Computed values

Task: estimate the a learned potential, harmonic, on a structure that the potential relaxed and DFT didn't result for Sr3Ba2O5 (I4/mmm).
Answer: edge ratio ν_high/ν_low of the lowest-lying vibrational band gap predicted by an ML potential (1 for a gapless spectrum) 1, zero-point energy from a machine-learned potential 37.4 meV atom⁻¹ and vibrational entropy at 298 K from a machine-learning potential 303 J/(mol K)

Q: What does a learned potential, harmonic, on a structure that the potential relaxed and DFT didn't give for Y2Zr3O9 (P1)?
A: The edge ratio ν_high/ν_low of the lowest-lying vibrational band gap predicted by an ML potential (1 for a gapless spectrum) is 1, the zero-point energy from a machine-learned potential is 67.0 meV atom⁻¹ and the vibrational entropy at 298 K from a machine-learning potential is 256 J/(mol K).

Q: What does PET-OMAD-S (machine-learned potential) give for KZnSb (P63/mmc)?
A: The third-law entropy at 298.15 K is 132.18 J/(mol K).

Q: What does PBEsol, harmonic give for GaPd2Mg (Fm-3m)?
A: The top-to-bottom frequency ratio of the lowest-lying gap in the PBEsol phonon spectrum (1 when there is no gap) is 1.68, the phonon zero-point energy (ZPE) with the PBEsol functional is 29.2 meV atom⁻¹, the PBEsol vibrational entropy S_vib at 298 K is 143.6 J/(mol K) and the harmonic C_v(298 K) from PBEsol is 94.0 J/(mol K).

Q: What does PBEsol+DMFT at 600 K with a fixed double counting give for KTiSe2 (R-3m) (double counting: fixed, kelvin: 600)?
A: The proportion of states on the magnetic ions at the poorer edge of the DMFT band gap, defined as 0 if the gap is absent or set by a broad band is 0.0 % and the electronic heat capacity coefficient by DMFT is 23.6 mJ/(mol K²).

Task: estimate the PBEsol result for Mo3Ta (Cmmm).
Answer: frequency of the lowest Γ-point optical mode (negative values denote imaginary frequencies) 97.16 1/cm, directionally averaged linear coefficient of thermal expansion (CTE) at 300 K 5.064 ×10⁻⁶ K⁻¹, average Grüneisen parameter at 300 K 1.610, isobaric heat capacity at 300 K 95.28 J/(mol K) and third-law entropy at 298.15 K 119.80 J/(mol K)

Task: estimate the PET-MAD, quasi-harmonic to first order, at constant pressure (on a structure that the potential relaxed and DFT didn't) result for Bi2CoHf6 (P-62m).
Answer: constant-pressure heat capacity at 300 K from a machine-learning potential 221.4 J/(mol K)

Q: What does a learned potential, quasi-harmonic to first order, at constant pressure, on a structure that the potential relaxed and DFT didn't give for ZnLi4P2 (Pmm2)?
A: The constant-pressure heat capacity at 300 K from a machine-learning potential is 154.0 J/(mol K).

Task: estimate the harmonic phonons (r²SCAN+U, with PBEsol+U's Born charges) result for CoLi3F5 (P21).
Answer: high-to-low edge ratio of the lowest vibrational band gap in r2SCAN with a Hubbard U correction (1 if no gap exists) 1, vibrational zero-point energy at the r2SCAN+U level 55.9 meV atom⁻¹, r2SCAN+U vibrational entropy S_vib at 298 K 184.5 J/(mol K) and vibrational heat capacity C_v at 298 K from r2SCAN+U harmonic phonons 186.3 J/(mol K)

As measured, YPO4 (I41/amd) has a standard entropy of 93.84 J/(mol K) (298.15 K, experimental value quoted from Gavrichev et al. 2010).
Task: estimate the a learned potential, harmonic, on a structure that the potential relaxed and DFT didn't result for xenotime yttrium phosphate (YPO4) (element: Y).
Answer: edge ratio ν_high/ν_low of the lowest-lying vibrational band gap predicted by an ML potential (1 for a gapless spectrum) 1.11, zero-point energy from a machine-learned potential 92.4 meV atom⁻¹, vibrational entropy at 298 K from a machine-learning potential 90.6 J/(mol K), centroid of the Y partial VDOS from a machine-learned force field (MLFF) 208 1/cm and 1D u_rms (Y, 298 K, ML potential) 0.061 Å

Task: estimate the r²SCAN, harmonic, at constant volume result for AgRa2O3 (C2/m).
Answer: constant-volume heat capacity at 298 K (r2SCAN, harmonic approximation) 135.6 J/(mol K)

Q: What does harmonic phonons (r²SCAN+U, with PBEsol+U's Born charges) give for Li2Ni2TiO5 (P-1)?
A: The centroid of the r2SCAN+U phonon DOS is 357 1/cm, the maximum phonon frequency ω_max calculated with r²SCAN+U is 694 1/cm, the vibrational zero-point energy at the r2SCAN+U level is 66.4 meV atom⁻¹ and the vibrational heat capacity C_v at 298 K from r2SCAN+U harmonic phonons is 193 J/(mol K).

Task: estimate the PBEsol, quasi-harmonic to first order, at constant pressure, with the electrons' part, if any result for Ni2TbGe2 (I4/mmm).
Answer: PBEsol specific heat at constant pressure at 300 K 122.0 J/(mol K)

Q: What does PET-OMAD, quasi-harmonic to first order, at constant pressure (on a structure that the potential relaxed and DFT didn't) give for SnNb4C2As (P-6m2)?
A: The constant-pressure heat capacity at 300 K from a machine-learning potential is 168.8 J/(mol K).

Task: estimate the PBEsol, quasi-harmonic to first order, at constant pressure, with the electrons' part, if any result for barium disilicide (BaSi2) (R-3m).
Answer: PBEsol specific heat at constant pressure at 300 K 69.9 J/(mol K)

Q: What does PET-OMAD-S (machine-learned potential) give for Li4SeS (P4/mmm)?
A: The directionally averaged linear coefficient of thermal expansion (CTE) at 300 K is 28.08 ×10⁻⁶ K⁻¹, the average Grüneisen parameter at 300 K is 1.454, the isobaric heat capacity at 300 K is 133.08 J/(mol K) and the third-law entropy at 298.15 K is 137.16 J/(mol K).

Q: What does a learned potential, quasi-harmonic to first order, at constant pressure, on a structure that the potential relaxed and DFT didn't give for Sm2GeMoO8 (I-4m2)?
A: The constant-pressure heat capacity at 300 K from a machine-learning potential is 229 J/(mol K).

Q: What does a learned potential, harmonic, on a structure that the potential relaxed and DFT didn't give for OsMgGdH6 (F-43m) (element: H)?
A: The edge ratio ν_high/ν_low of the lowest-lying vibrational band gap predicted by an ML potential (1 for a gapless spectrum) is 1.07, the zero-point energy from a machine-learned potential is 138.4 meV atom⁻¹, the vibrational entropy at 298 K from a machine-learning potential is 137.7 J/(mol K), the centroid of the H partial VDOS from a machine-learned force field (MLFF) is 1050 1/cm and the 1D u_rms (H, 298 K, ML potential) is 0.166 Å.

Task: estimate the PBEsol, harmonic, at constant volume result for Sn2BeTa6 (P-62m) (element: Sn).
Answer: harmonic C_v(298 K) from PBEsol 205.2 J/(mol K)

Experimentally, NaI (Fm-3m) at ambient pressure has a linear thermal expansion coefficient of 44.7 10⁻⁶/K (300 K), a heat capacity of 52.1 J/(mol K) (298 K) and a standard entropy of 98.53 J/(mol K) (298 K). Experimentally, NaI (NaCl structure, Fm-3m) at ambient pressure has a Grüneisen parameter of 1.66 (298 K, thermodynamic).
Q: What does PET-OMAD-S (machine-learned potential) give for NaI (Fm-3m) (at 2 GPa)?
A: The directionally averaged linear coefficient of thermal expansion (CTE) at 300 K is 31.01 ×10⁻⁶ K⁻¹, the average Grüneisen parameter at 300 K is 1.755, the isobaric heat capacity at 300 K is 50.96 J/(mol K) and the third-law entropy at 298.15 K is 90.88 J/(mol K).

When CuNaSe (P4/nmm) is measured, the volume is 19.11 Å³/atom (diffraction).
Q: What does PET-MAD, anharmonic (SCPH), at 300 K, on a structure that the potential relaxed and DFT didn't give for CuNaSe (P4/nmm) (temperature: 300)?
A: The volume at 300 K from SCPH with a machine-learned potential is 19.18 Å³ per atom and the SCPH vibrational entropy S_vib at 300 K (MLIP) is 118.5 J/(mol K).

Task: estimate the PBEsol, quasi-harmonic to first order, at constant pressure, with the electrons' part, if any result for PdLuAs (P-62m).
Answer: PBEsol specific heat at constant pressure at 300 K 74.4 J/(mol K)

Task: estimate the PBEsol result for GaAl3As4 (P-43m).
Answer: directionally averaged linear coefficient of thermal expansion (CTE) at 300 K 4.416 ×10⁻⁶ K⁻¹, average Grüneisen parameter at 300 K 0.585, isobaric heat capacity at 300 K 179.36 J/(mol K) and third-law entropy at 298.15 K 232.32 J/(mol K)

Task: estimate the PBEsol result for Tl2MgY3 (P-3m1).
Answer: directionally averaged linear coefficient of thermal expansion (CTE) at 300 K 13.98 ×10⁻⁶ K⁻¹, average Grüneisen parameter at 300 K 1.601, isobaric heat capacity at 300 K 150.96 J/(mol K) and third-law entropy at 298.15 K 265.08 J/(mol K)